Computed values

Q: What does DFT (PBEsol) give for a neutral vacant Al site (VAl) (site 1 of 5) in Al5PAs2Sb2 [R3m, No. 160] (supercell size: 40 atoms)?
A: The calculated largest gap near EF is 0.378 eV and the calculated occupied-unoccupied gap is 0.000 eV.

Q: What does HSE06 + spin-orbit coupling give for n-type conduction in cotunnite (PbCl2)?
A: The absolute Seebeck coefficient S(T = 300 K) at doping level N = 1e+18 cm⁻³ is -685 μV/K, the absolute Seebeck coefficient S(T = 300 K) at doping level N = 1e+19 cm⁻³ is -487 μV/K, the absolute Seebeck coefficient S(T = 300 K) at doping level N = 1e+20 cm⁻³ is -293 μV/K and the absolute Seebeck coefficient S(T = 300 K) at doping level N = 1e+21 cm⁻³ is -125 μV/K.

Task: estimate the EAM (force field) result for Ta4W2Ti3 [P-3m1, No. 164].
Answer: elastic stiffness constant C44 56.69 GPa, νH 0.323, polycrystalline longitudinal elastic wave velocity vl 4.392 km/s, transverse wave speed cT in a polycrystalline solid 2.244 km/s and Debye temperature from elastic constants 288.4 K

Task: estimate the r2SCAN+U result for CrP2O7 [P2_1/c, No. 14].
Answer: EFG Vzz (Cr) 8.70 ×10²¹ V/m², quadrupole asymmetry parameter for chromium 0.13, magnitude of the Cr quadrupole coupling constant 31.5 MHz and max. NQR freq. (Cr) 15.8 MHz

Q: What does r2SCAN+rVV10 give for HfSeS [P21/m]?
A: The elastic modulus c46 is -3.3 GPa.

Q: What does r2SCAN meta-GGA give for Rh2Au [P-3m1, No. 164]?
A: The density of states within about 0.2 eV of the Fermi energy is 1.266 states/eV per atom and the ⟨vF⟩ is 3.723 10⁵ m/s.

Q: What does r2SCAN with HSE06 band edges give for a vacant N site (VN) in w-BN [P6_3mc, No. 186] (remark: further charges may be stable)?
A: The zero-phonon line (ZPL) for hole capture at q = -3 is 4.01 eV, the relaxation energy E_rel (hole capture, initial charge -3) is 0.62 eV, the emission maximum assuming radiative hole capture by a center of charge -3 is 3.39 eV and the photoluminescence linewidth at room temperature for recombination of a valence-band hole with the defect in charge state -3 is 0.61 eV.

Task: estimate the r2SCAN meta-GGA result for VIr2Zn [P4/mmm, No. 123].
Answer: spectral extent of optical hyperbolicity 0.00 eV and average imaginary part of the interband relative permittivity (800–2500 nm) 30

Task: estimate the HSE06 hybrid DFT result for RuMo2Se4 [P-1, No. 2].
Answer: calculated band gap Eg 1.07 eV
Experiment gives RuMo2Se4 (Chevrel phase, R-3) a band gap of 1.3 eV.

Task: estimate the r2SCAN with HSE06 band edges result for a vacant Si site (VSi) in RuSi4P4 [P1, No. 1] (1a (0.84, 0.97, 0.69)) (remark: further charges may be stable).
Answer: ε(-1/0) − Ev 1.16 eV, Ec − ε(-1/0) 1.08 eV, ε(-2/-1) − Ev 1.66 eV, Ec − ε(-2/-1) 0.58 eV, ε(-3/-2) − Ev 2.06 eV and Ec − ε(-3/-2) 0.18 eV

Q: What does HSE06 hybrid DFT give for CuMg2AlSe4 [I-42m, No. 121]?
A: The ε_inf is 5.14, the refractive index is 2.27, the linear birefringence is 0.044, the sub-gap reflectivity R is 0.150 and the electronic polarisability is 26.4 Å³ per formula unit.

Task: estimate the r2SCAN meta-GGA result for Sc5HfZr2 [Pbam].
Answer: volume-normalised absorption cross-section of a small spherical particle in water over 400–700 nm 20 μm²/μm³ and volume-normalised absorption cross-section of a small spherical particle in water over 700–1350 nm 5.7 μm²/μm³

Q: What does r2SCAN+rVV10 give for La4PdTe3 [P2/c, No. 13]?
A: The maximum ρλ over the transport axes is 57.6 ×10⁻¹⁶ Ω m².

Task: estimate the r2SCAN+U result for VOF [C2, No. 5].
Answer: average atomic basin volume of vanadium from Bader analysis 8.2 Å³, average atomic basin volume of oxygen from Bader analysis 12.9 Å³ and average atomic basin volume of fluorine from Bader analysis 11.9 Å³

Task: estimate the r2SCAN meta-GGA result for Sc4GaAlO [Cmcm, No. 63].
Answer: number of electrons in occupied 3p states per Al atom 2.8, aluminum 3p band centre (filled states only, Fermi level at zero) -1.65 eV, number of electrons in occupied 2p states per O atom 4.9 and oxygen 2p band centre (filled states only, Fermi level at zero) -6.87 eV

Q: What does r2SCAN+D3(BJ)-ATM give for the (010) SrCa2Te3 surface [Immm, No. 71] (thickness t = 6.4 Å)?
A: The surface formation energy is 0.41 J/m^2.

Task: estimate the DFT (PBEsol) result for WCuAl [Fmmm, No. 69].
Answer: atomic volume 14.1 Å³/atom

Task: estimate the r2SCAN meta-GGA result for TaAl3 on top of diamond(001).
Answer: interfacial energy γ 4.13 J/m^2

Q: What does HSE06 hybrid DFT give for Ag5Zn2F12 [C2/m, No. 12]?
A: The magnitude of the largest Ag magnetic moment within atomic spheres is 0.60 μB.

Task: estimate the r2SCAN meta-GGA result for rock salt HfN.
Answer: bare plasma frequency ωpl 9.34 eV, square root of the mean-square Fermi velocity 11.3 ×10⁵ m/s and product of resistivity and mean free path 6.58 ×10⁻¹⁶ Ω m²
When HfN (Fm-3m) is measured, the plasma energy is 8.01 eV (film, 295 K, Drude-Lorentz fit to published optical spectra).

Task: estimate the HSE06 hybrid DFT result for Y4RuNi3 [I4/mmm, No. 139] (I4/mmm atomic arrangement with 50% mixed pairs) (remark: doubtful: it includes the strain energy of another functional's geometry).
Answer: relative energy E_rel (reference: P4/mmm ordering) 13.51 meV/atom

Task: estimate the r2SCAN + spin-orbit coupling result for n-type conduction in CaGeSe2 [Pm, No. 6] (remark: The undoped crystal's own electrons and holes change the coefficient by 10 μV/K or more up to 10¹⁸ per cm³ at 900 K, and the second set's often at heavier doping and lower temperature too. Those values hang on the gap, and on giving electrons and holes the same relaxation time. r2SCAN usually makes a gap too narrow. HSE06 gives these bands a gap of 1.05 eV).
Answer: absolute Seebeck coefficient S(T = 600 K) at doping level N = 1e+18 cm⁻³ -480 μV/K, absolute Seebeck coefficient S(T = 600 K) at doping level N = 1e+19 cm⁻³ -288 μV/K and absolute Seebeck coefficient S(T = 600 K) at doping level N = 1e+20 cm⁻³ -127 μV/K

Task: estimate the r2SCAN meta-GGA result for Co2As [Fm-3m].
Answer: imaginary dielectric function ε2 (interband only) at 0.5 eV 21, imaginary dielectric function ε2 (interband only) at 0.75 eV 17, imaginary dielectric function ε2 (interband only) at 1 eV 18, imaginary dielectric function ε2 (interband only) at 1.25 eV 24, imaginary dielectric function ε2 (interband only) at 1.5 eV 27 and imaginary dielectric function ε2 (interband only) at 2 eV 15

Q: What does r2SCAN+U give for a neutral vacant O site (VO) in low-temperature orthorhombic La2NiO4 (Wyckoff position 8e at (0.25, 0.49, 0.25), O-rich limit)?
A: The change in total magnetization is 0.0 μB.

Q: What does r2SCAN meta-GGA give for Sr2ZnO3 [C2/c, No. 15]?
A: The average on-site harmonic force constant for strontium is 119 N/m, the average on-site harmonic force constant for zinc is 200 N/m and the average on-site harmonic force constant for oxygen is 135 N/m.

Task: estimate the r2SCAN with HSE06 band edges result for antisite Al on the Cu sublattice (AlCu) in AgCuAl2S4 [I-42m, No. 121] (in the growth regime where the defect forms most readily) (remark: further charges may be stable).
Answer: formation energy E_f of the defect with charge +2 for a Fermi level at the top of the valence band -0.73 eV, formation energy E_f of the defect with charge +1 for a Fermi level at the top of the valence band 1.34 eV and formation energy E_f of the defect with charge 0 for a Fermi level at the top of the valence band 2.82 eV

Task: estimate the r2SCAN+rVV10 result for AgGaTeSe [Cc, No. 9] (T = 300 K).
Answer: third-order anharmonic force in classically sampled thermal configurations as a percent of the harmonic force 22, percentage contribution of four-phonon processes to the scattering of heat-carrying phonons 26 and percentage of κ_lat carried by phonon coherences 11

Task: estimate the HSE06 hybrid DFT result for ordered NbGa0.5Al1.5 [R-3m, No. 166] (at a pressure of 9 GPa).
Answer: minimum optical phonon frequency ω_min at the Γ point (imaginary modes negative) 109.4 cm⁻¹

Q: What does r2SCAN meta-GGA give for La2Pt3Ga2 [Cmcm, No. 63]?
A: The perceptual lightness L* is 71, the a* is 8, the CIELAB b* is -3 and the C* (CIELAB color) is 9.

Q: What does r2SCAN meta-GGA give for ZnAlCr4S8 [F-43m, No. 216]?
A: The DOS at EF is 0.31 per eV per atom.

Task: estimate the PET-OMat-S (machine-learned potential) result for PbHgS2 [Pmc2_1, No. 26] (at the lattice parameters of CdHgS2) (remark: without LO-TO splitting).
Answer: highest phonon wavenumber at q = 0 (without LO–TO splitting) 275 cm⁻¹

Q: What does r2SCAN meta-GGA give for ScRh2Ge [I4/mmm, No. 139]?
A: The number of electrons in occupied 3d states per Sc atom is 1.9, the scandium 3d band centre (filled states only, Fermi level at zero) is -3.01 eV, the number of electrons in occupied 4d states per Rh atom is 8.4, the rhodium 4d band centre (filled states only, Fermi level at zero) is -2.98 eV, the number of electrons in occupied 4s states per Ge atom is 1.4 and the germanium 4s band centre (filled states only, Fermi level at zero) is -9.78 eV.